Calculated properties

| formula | space group | theory | orientationally averaged CLTE at T = 300 K calculated with HSE06 [10⁻⁶/K] | mean linear thermal expansion coefficient from 300 to 1000 K calculated with HSE06 [10⁻⁶/K] | average Grüneisen parameter at 300 K (HSE06) | isochoric temperature derivative of pressure at 300 K from the HSE06 hybrid functional [MPa/K] | KR (300 K, HSE06) [GPa] | isobaric molar heat capacity at 300 K using the HSE06 hybrid functional [J/(mol K)] | experimental value |
|---|---|---|---|---|---|---|---|---|---|
| SmPdSb2 | P4/nmm | first-order quasi-harmonic phonons in HSE06 (with r2SCAN's k-mesh correction) | 13.51 | 13.6 | 1.74 | 2.96 | 70.4 | 100.8 | - |
| In₃AlP₄ | I4̄2m | first-order quasi-harmonic phonons in HSE06 (with r2SCAN's k-mesh correction) | 4.3 | 5.1 | 0.64 | 0.96 | 72.9 | 176.8 | - |
| BaY₂Si₃O₁₀ | P2₁/m | first-order quasi-harmonic phonons in HSE06 (with r2SCAN's k-mesh correction) | 4.9 | 6.1 | 0.66 | 1.38 | 92.1 | 277 | - |
| rutile GeO₂ | P4₂/mnm | first-order quasi-harmonic phonons in HSE06 (with r2SCAN's k-mesh correction) | 5.2 | 6.8 | 1.21 | 3.64 | 232.0 | 51.0 | linear thermal expansion coefficient = 4.51 10⁻⁶/K (tetragonal, 300 K, directional average), Grüneisen parameter = 1.166 (rutile, 293 K, thermal, from Hill average bulk modulus, ultrasonic pulse), bulk modulus = 265 GPa (rutile type, K' fixed at 4, high-pressure X-ray diffraction), heat capacity = 50.4 J/(mol K) (rutile, 293 K) |
| Si3PON5 | P1 | first-order quasi-harmonic phonons in HSE06 (with r2SCAN's k-mesh correction) | 1.1 | 2.6 | 0.26 | 0.49 | 146.5 | 134 | - |
| Lu₂Si₂O₇ | C2/m | first-order quasi-harmonic phonons in HSE06 (with r2SCAN's k-mesh correction) | 2.3 | 3.4 | 0.47 | 1.04 | 153.0 | 188 | linear thermal expansion coefficient = 5.4 10⁻⁶/K (polycrystal, 295 to 1523 K, dilatometry up to 1250 °C) |